First-principles data

Ni$_{3}$V$_{2}$O$_{8}$ (Cmce) / PBE+D3 (remark: D3 may have made this false) / volume 11 Å³ per atom; vs expt.: volume = 10.74 Å³/atom (diffraction)
Ca$_{2}$Ga$_{2}$Se$_{2}$S$_{3}$ (P-3m1) / HSE06+D3 / volume 23 Å³ per atom
Ce$_{2}$SiS$_{5}$ (P2$_{1}$/c) / DFT (r2SCAN) / volume 23 Å³ per atom; vs expt.: volume = 22.72 Å³/atom (diffraction)
Rh2InPb (Fm-3m) / DFT (r2SCAN) / volume 18 Å³ per atom